Calculations on Cu2ZnSiTe3S (space group Cm) with DFT (r2SCAN) yield an electron DOS mass mde of 0.27 m_e, an effective density of states for electrons at room temperature of 3.5e+18 cm^-3, a ΔE to next CB of 1.26 eV, a hole eff. mass of 0.42 m_e, a hole density-of-states effective mass of 0.77 m_e and an effective density of states in the valence band at room temperature of 1.7e+19 cm^-3. With DFT (r2SCAN), we obtain for beta-Ca2SiO4 a total (electronic + ionic) dielectric constant of 12.0. Calculations on Fr2CuCl5 (space group I4mm) with r²SCAN+rVV10 shifted to the HSE06 gap yield a static refractive index n(0) of 2.30, an optical permittivity ε_opt of 5.31, an optical anisotropy Δn in the long-wavelength limit of 0.457, a Δn at 589 nm of 0.909, an E_onset (direct absorption, α = 1/μm) of 1.33 eV and a calculated optical absorption onset relative to Eg of 0.26 eV. With DFT (r2SCAN), we obtain for 10H-ZnS (600 K) a cubic anharmonic force as a percentage of the harmonic force at classical thermal displacements of 29, a percentage share of four-phonon interactions in the scattering of heat-conducting phonons of 30 and an off-diagonal contribution to lattice thermal conductivity in percent of 4. Calculations on Ge1 Sb2 Se4 (space group R3m) with HSE06+SOC yield a Seebeck coefficient Sa of the undoped material at room temperature of 22 μV K⁻¹, a Seebeck coefficient Sa of the undoped material at 600 K of 15 μV K⁻¹, a Seebeck coefficient Sa of the undoped material at 900 K of -12 μV K⁻¹, an undoped thermopower at room temperature with ∇T along c of 73 μV K⁻¹, an undoped thermopower at 600 K with ∇T along c of 124 μV K⁻¹ and an undoped thermopower at 900 K with ∇T along c of 71 μV K⁻¹. With DFT (r2SCAN), we obtain for Au2 La1 Zn4 (space group Cmmm) an electronic density of states N(EF) with SO coupling of 0.40 per eV per atom. With hybrid DFT (HSE06), we obtain for a defect pair of Ge incorporated on the Al sublattice and Ga incorporated on the Al sublattice in w-AlN an association energy for EF at the VBM (positive if bound) of 0.02 eV, an association energy for EF at midgap (positive if bound) of 0.02 eV, an association energy for EF at the CBM (positive if bound) of 0.02 eV and an association energy for neutral defects (positive if bound) of 0.03 eV. Calculations on Gd2MoO3(SeO3)3 (space group P-1) with DFT (r2SCAN) yield an effective hole mass 21° away from the [01−1] direction of 3.5 m_e, a hole mass 19° off the bc-plane normal of 6.1 m_e and an effective hole mass 15° away from the [111] direction of 9.1 m_e. With r²SCAN with HSE06 band edges, we obtain for the Sb vacancy in hexagonal perovskite Ba3MgSb2O9 (defect formation energy minimized over growth conditions) a ΔEf(q = -3) with the Fermi energy at the VBM of 11.68 eV, a ΔEf(q = -4) with the Fermi energy at the VBM of 13.99 eV and a ΔEf(q = -5) with the Fermi energy at the VBM of 17.09 eV. Calculations on a (010)-oriented B2 Ba1 S4 surface (space group Cc) (top layer S, then Ba) with DFT (r2SCAN) yield an E_surf of 0.21 J/m2. Calculations on BaBiCuSe3 (space group P21/m) with r²SCAN+rVV10 yield an average vibrational frequency of the barium atoms of 85 1/cm, an average vibrational frequency of the bismuth atoms of 75 1/cm, an average vibrational frequency of the copper atoms of 95 1/cm and an average vibrational frequency of the selenium atoms of 125 1/cm. Calculations on ordered Cd0.2Zn0.8S (space group R3m) (strained +1.8% in shear between [0001] and [11-20]) with DFT (PBEsol) yield a calculated electronic band gap of 1.54 eV. Experiment gives Cd0.2Zn0.8S (alloy, F-43m) a band gap of 3.25 eV (film, 190 nm, optical absorption). With DFT (r2SCAN), we obtain for ScCr2B2 (space group I4/mmm) a real part of the dielectric function at 633 nm of 9.9 and an ε2 at 633 nm of 29. Calculations on In1 Pd4 Pt1 (space group Cmmm) with DFT (r2SCAN) yield a C44 of 84.9 GPa, a C55 of 57.7 GPa and a C66 of 83.3 GPa. With HSE06+SOC, we obtain for electrons in RbH2PO4·H2O (space group P21/c) a maximum power factor divided by relaxation time at 600 K of 8.2 ×10¹⁰ W/(m K² s) and a maximum power factor divided by relaxation time at 900 K of 15 ×10¹⁰ W/(m K² s). Calculations on Cu1 Pt2 Te4 (space group Cmmm) with r²SCAN+rVV10 yield an orbital-resolved DOS at EF for Cu 3d (eV⁻¹ per Cu atom) of 0.15, an orbital-resolved DOS at EF for Pt 5d (eV⁻¹ per Pt atom) of 0.18, an orbital-resolved DOS at EF for Te 5s (eV⁻¹ per Te atom) of 0.014 and an orbital-resolved DOS at EF for Te 5p (eV⁻¹ per Te atom) of 0.33. With r²SCAN+D3(BJ), we obtain for Ag1 Ga1 Sr2 (space group Amm2) a formation energy of -0.33 eV/atom. With HSE06+D3, we obtain for N2 O2 Pt1 (space group R-3m) ((0001) biaxial strain, ε = +4.5%) a calculated minimum vertical band gap of 3.428 eV, an E_strained − E_unstrained of 44.00 meV/atom and a direction-averaged in-plane stress σip (positive for tension) of 11.08 GPa. With G0W0+BSE, we obtain for F3 Li1 Na2 O3 W1 (space group R3) an EB of the lowest-lying direct exciton of 3.390 eV, an optical gap (lowest bright exciton) of 5.864 eV and a 589 nm refractive index with excitonic contributions included of 1.621. Calculations on C6H10INO2 (space group P-1) with HSE06+BSE yield an EB of the lowest-lying direct exciton of 1.849 eV and a 589 nm refractive index with excitonic contributions included of 1.800. Calculations on the Ba vacancy in Al1 Ba1 Nb1 O5 (space group C2/c) with r²SCAN with HSE06 band edges yield a zero-phonon line for electron capture in charge state -1 of 2.95 eV, a dFC (electron capture, initial charge state -1) of 1.26 eV, a mean phonon energy Eph for capture of an electron by the -1 charge state of 55 meV, a lower bound on the Huang–Rhys factor S for electron capture in charge state -1 of 22.7, a classical barrier height Eb for radiationless electron capture at defect charge -1 of 0.57 eV and a luminescence band maximum for radiative capture of an electron by the defect with charge -1 of 1.69 eV. With r²SCAN+SOC, we obtain for Bi3 F1 Sr5 (space group I4/mcm) (remark: The undoped crystal's own electrons and holes change the coefficient by 10 μV/K or more up to 10¹⁸ per cm³ at 300 K, up to 10¹⁹ at 600 K and up to 10¹⁹ at 900 K, and the second set's often at heavier doping and lower temperature too. Those values hang on the gap, and on giving electrons and holes the same relaxation time. r2SCAN usually makes a gap too narrow. HSE06 gives these bands a gap of 0.01 eV) a Seebeck coefficient S of the undoped material at room temperature of -11 μV K⁻¹, a Seebeck coefficient S of the undoped material at 600 K of 12 μV K⁻¹ and a Seebeck coefficient S of the undoped material at 900 K of 24 μV K⁻¹. Calculations on C4 Hf1 Si1 Ti6 (space group P-6m2) with PET-MAD-S 1.6 (machine-learned potential) yield a lowest zone-center optical phonon frequency (negative if imaginary) of 54.35 1/cm. With DFT (r2SCAN), we obtain for Fe5 P4 Ti3 (space group Pm) a K0 of 171 GPa.